monoclinic Nb2CaO6 (C2/m), holes by r2SCAN + spin-orbit coupling -> highest power factor over relaxation time (300 K) 12 ×10¹⁰ W/(m K² s), highest power factor over relaxation time (600 K) 30 ×10¹⁰ W/(m K² s), highest power factor over relaxation time (900 K) 35 ×10¹⁰ W/(m K² s)
monoclinic MnAg5Br12 (C2/m) by r2SCAN+rVV10 -> plasma frequency 1.03 eV, rms Fermi velocity 1.35 ×10⁵ m/s, resistivity times mean free path 69.5 ×10⁻¹⁶ Ω m², lowest plasma frequency 0.89 eV, highest plasma frequency 1.18 eV, resistivity times mean free path along best axis 56.1 ×10⁻¹⁶ Ω m²
monoclinic HfF4·3H2O (P2_1/c) by r2SCAN+rVV10 shifted to the HSE06 gap -> refractive index at 589 nm (nearly perpendicular to the bc plane) 1.48, refractive index at 589 nm (along b) 1.51, refractive index at 589 nm (at 10° from c) 1.54
tetragonal CoNiCu2 (P4/mmm) by EAM (force field) -> shear modulus (Hill average) 68.16 GPa, Young's modulus (Hill average) 177.1 GPa, elastic constant C11 199.1 GPa, elastic constant C12 125.6 GPa, elastic constant C13 120.3 GPa, elastic constant C33 191.3 GPa
monoclinic Mo2ZrO8 (C2/m) by r2SCAN+D3(BJ) -> lowest optical phonon at the zone centre (negative if imaginary) 70.18 cm⁻¹
triclinic Bi2MgF12 (P-1), sheet, 1L nanosheet by rVV10 -> surface ionization energy 10.6 eV
Ir(111)/α-silicon nitride-structured Si3N4(0001) interface by r2SCAN+rVV10 with HSE06 band edges -> electron barrier 4.22 eV
orthorhombic Co2MoB4 (Immm) by r²SCAN -> shear modulus 198 GPa, Young's modulus 494 GPa, Poisson ratio 0.24, density 7.53 g/cm³, hydrostatic bulk modulus 322 GPa, universal anisotropy index 0.03; vs measured: Young's modulus = 420 GPa (nanoindentation)